We ran DFT (PBEsol) on Ba2HgMoO6 (Fm-3m) and found that its ν_VRH is 0.380, its polycrystalline longitudinal elastic wave velocity v_l is 4.792 km/s, its isotropic aggregate V_S is 2.109 km/s and its elastic-constant Debye temperature T_D is 288.4 K.
We ran HSE06 hybrid DFT on AtO6RhSr (No. 149) and found that its calculated min. direct gap is 1.66 eV, its calculated band gap including spin-orbit coupling is 1.47 eV and its calculated min. direct gap (incl. SOC) is 1.59 eV.
When Al8Mg3Y (No. 156) is calculated with r2SCAN meta-GGA, the absorption cross section per unit volume of a small sphere in water from 400 to 700 nm is 7.9 μm²/μm³ and the absorption cross section per unit volume of a small sphere in water from 700 to 1350 nm is 2.3 μm²/μm³.
We ran HSE06 hybrid DFT on In2SiTe4 (I-4) and found that its hole Fermi surface complexity factor (HSE06) is 3.1, its hole mass m_h along the lowest-mass direction with the HSE06 hybrid functional is 0.72 mₑ, its HSE06-calculated hole mass m_h along the highest-mass direction is 1.74 mₑ, its min[E_VB1(k) − E_VB2(k)] for the top two valence bands near the VBM (HSE06) is 1.63 eV, its assured valence-band Fermi surface complexity factor N_v*K* from HSE06 is 3.1 and its assured valence-band density of states effective mass at the HSE06 level is 1.91 mₑ.
We ran r2SCAN meta-GGA on CaP2Zr (No. 166) and found that its magnitude of the Zr quadrupole coupling constant is 7.85 MHz, its highest nuclear quadrupole resonance frequency of zirconium is 2.35 MHz, its EFG tensor eigenvalue V_zz for P is -0.60 ×10²¹ V/m² and its EFG asymmetry parameter η at the P site is 0.00.
We ran r2SCAN meta-GGA on NS2Sc3 (No. 164) and found that its density of electronic states at ε_F is 0.38 per eV per atom.
When NiPtCu (P4/nmm) is calculated with r2SCAN meta-GGA, the Ni 3d PDOS at E_F (states/eV/Ni atom) is 0.81, the Pt 5d PDOS at E_F (states/eV/Pt atom) is 0.41 and the Cu 3d PDOS at E_F (states/eV/Cu atom) is 0.12.
We ran DFT (PBEsol) on AlCu2Mo (No. 65) and found that its volume is 12.9 A^3/atom.
When FeFrO8Se2 (No. 148) is calculated with r2SCAN+U, the average partial charge on francium by Bader partitioning is 0.94 e, the average partial charge on iron by Bader partitioning is 2.06 e, the average partial charge on selenium by Bader partitioning is 3.00 e and the average partial charge on oxygen by Bader partitioning is -1.12 e.
We ran r2SCAN meta-GGA on Hf2LiMgRh4 (No. 166) and found that its density of states at the Fermi energy including spin-orbit interaction is 0.34 per eV per atom and its cohesive energy including spin-orbit coupling is 5.37 eV/atom.
When C6H4BrN3O4 (No. 14) is calculated with r2SCAN+rVV10, the volume is 11.0 A^3/atom. Measurements on it find a volume of 11.56 Å³/atom (173 K, diffraction).
When GeSi2Sn2 (No. 166) is calculated with HSE06 hybrid DFT (remark: doubtful), the calculated bandgap is 0.21 eV.